{"formula": "dicalcium stannate", "sg": "Pbam, No. 55", "case": "neutral Ca vacancy, Ca-rich", "xc": "DFT-r2SCAN", "formation energy E_f [eV]": 9.95}
{"formula": "BaMnRhP2", "sg": "I-4m2", "xc": "MACE-MPA-0 (machine-learned potential)", "formation energy [eV/atom]": -0.89}
{"formula": "As1 Hg1 O3", "sg": "P-31m, No. 162", "xc": "DFT-r2SCAN", "constant-volume specific heat capacity at 298 K [kJ/(kg K)]": 0.282}
{"formula": "cubic Y2O3", "sg": "Ia-3", "xc": "LC-ωPBE+SOC", "remark": "without LO-TO splitting", "highest-frequency Γ mode without LO–TO splitting [1/cm]": 606, "experiment": "highest zone-centre phonon = 592 cm⁻¹ (powder, Raman)"}
{"formula": "Al2 Ca5 Sb6", "sg": "Pbam, No. 55", "case": "at 300 K", "xc": "r2SCAN+rVV10", "cubic force at classical thermal amplitudes (% of harmonic)": 20, "percent 4-phonon contribution to τ⁻¹ of heat-carrying phonons": 7, "percent of lattice heat conduction due to interband phonon tunneling": 8}
{"formula": "Ag1 Ga1 Se4 Zn2", "sg": "P-42m, No. 111", "xc": "DFT-r2SCAN", "calculated Eg [eV]": 0.70}
{"formula": "diamond-cubic germanium", "sg": "Fd-3m, No. 227", "case": "As-S pair (As_{Ge}–S_{Ge})", "xc": "DFT-r2SCAN", "binding energy of the complex (energy released on pairing) for As_{Ge}^{•} + S_{Ge}^{×} -> (As_{Ge}–S_{Ge})^{•} [eV]": 0.95}
{"formula": "thortveitite-type zinc pyrovanadate", "xc": "DFT-r2SCAN", "remark": "elastically unstable", "C46 [GPa]": -42.7}
{"formula": "La1 Ni4 Zn1", "sg": "P-6m2, No. 187", "xc": "DFT-r2SCAN", "C11 [GPa]": 197, "C12 [GPa]": 106, "C13 [GPa]": 91.0, "C33 [GPa]": 257, "C44 [GPa]": 55.0}
{"formula": "LuCuS2", "sg": "Pnma", "case": "at 300 K", "xc": "DFT-r2SCAN", "median heat-carrier MFP [nm]": 33, "median group velocity of heat-carrying phonons [km s⁻¹]": 2.1, "median relaxation time of heat-carrying phonons [ps]": 14}
{"formula": "Ga1 Nb2 Ta1", "sg": "P4/mmm, No. 123", "xc": "DFT-r2SCAN", "size of the Nb NMR quadrupolar coupling CQ [MHz]": 18.6, "highest zero-field quadrupole resonance frequency of the Nb nuclei [MHz]": 3.11, "principal component of the electric field gradient at the gallium site [×10²¹ V/m²]": -2.52, "gallium electric field gradient (EFG) asymmetry parameter": 0.00, "size of the Ga NMR quadrupolar coupling CQ [MHz]": 10.4, "highest zero-field quadrupole resonance frequency of the Ga nuclei [MHz]": 5.22}
{"formula": "Ca3HfZr2As6", "sg": "C2/m", "xc": "DFT-r2SCAN", "L*": 70, "a* value": 5, "b* (CIELAB color)": 17, "chroma C*": 18}
{"formula": "Ir3Ru/a-HfO2 interface", "xc": "r2SCAN with HSE06 band edges", "remark": "a learned potential made the glass; doubtful", "φBp [eV]": 3.232}
{"formula": "zinc gallium oxide", "sg": "Imma, No. 74", "case": "Cl substitutional on O, site 8i at 0.24 0.25 1.0", "xc": "r2SCAN with HSE06 band edges", "remark": "further charges may be stable", "(+/0) thermodynamic transition level above the valence band edge [eV]": 3.34, "(+/0) thermodynamic transition level below the conduction band edge [eV]": 0.03}
{"formula": "Ge0.9375Sn0.0625/Si heterostructure, pseudomorphic on Si0.5Ge0.5(001)", "xc": "HSE06+SOC", "conduction band lineup (Si measured from Ge0.9375Sn0.0625) [eV]": -0.607, "valence band lineup (Ge0.9375Sn0.0625 measured from Si) [eV]": 0.920, "calculated band gap of Ge0.9375Sn0.0625 [eV]": 0.479, "calculated band gap of Si [eV]": 0.793}
{"formula": "Co1 Hf1 V1", "sg": "Imma, No. 74", "xc": "DFT-r2SCAN", "unscreened Drude plasma energy [eV]": 3.54, "minimum Drude plasma frequency over polarization directions [eV]": 3.27, "energy of the lowest-lying plasmon [eV]": 19.51, "negative of the ratio of the real to the imaginary part of the permittivity at 633 nm": 0.04, "total solar absorptance of an opaque surface [%]": 38, "light transmittance τv of a 10 nm layer [%]": 16}
{"formula": "Zr2Ti2GeSi", "sg": "P4mm", "xc": "AM05", "mean atomic volume [Å³/atom]": 17.4}
{"formula": "Rh1 Sn1 Tb1", "sg": "P-62m, No. 189", "xc": "DFT-r2SCAN", "G [GPa]": 40.8, "elastic modulus (E) [GPa]": 110, "Poisson's ratio ν": 0.34, "ρ [g/cm³]": 10, "incompressibility K [GPa]": 116, "universal anisotropy index (5G_V/GR + KV/KR − 6)": 0.84}
{"formula": "ordered Cs2PtSTe0.5Se0.5", "sg": "Cm, No. 8", "case": "at 8 GPa", "xc": "r2SCAN+D3(BJ)-ATM", "ε∞ (isotropic average)": 6.392, "polarization-averaged long-wavelength refractive index": 2.528}
{"formula": "Ge1 Ta1 W1", "sg": "P-62m, No. 189", "xc": "DFT-r2SCAN", "real part of the dielectric constant at a wavelength of 633 nm": 17, "dielectric loss factor ε″ at 633 nm wavelength": 29}
{"formula": "Am1 Ca2 Nb1 O6", "sg": "Pc, No. 7", "xc": "DFT-r2SCAN", "electron effective mass m* [m₀]": 7.80}
{"formula": "Al1 In1 S3", "sg": "Cmc21, No. 36", "case": "ultrathin sheet, 2 layers", "xc": "HSE06+D3", "cleavage energy [J/m^2]": 0.22}
{"formula": "Cu2 Ge2 Yb1", "sg": "I4/mmm, No. 139", "xc": "DFT-r2SCAN", "G [GPa]": 49.5, "elastic modulus (E) [GPa]": 127, "Poisson's ratio ν": 0.28, "ρ [g/cm³]": 8.84, "incompressibility K [GPa]": 96.6, "universal anisotropy index (5G_V/GR + KV/KR − 6)": 0.27}
{"formula": "Co1 In2 Tb1", "sg": "Pmma, No. 51", "case": "double counting: fixed, bands: pbesol, kelvin: 600", "xc": "PBEsol+DMFT at 600 K with a fixed double counting, paramagnetic", "remark": "4f levels left out; 4f moments left out", "PM-state E_gap (DMFT) [eV]": 0.0, "mass enhancement m*/m from DFT+DMFT": 2.22, "DMFT electronic specific heat coefficient per formula unit [mJ/(mol K²)]": 33.1, "maximum persistent local moment μ_loc (one Cartesian component, paramagnetic DMFT) [Bohr magnetons]": 0.92, "largest equal-time local moment along one axis in DMFT [Bohr magnetons]": 1.64}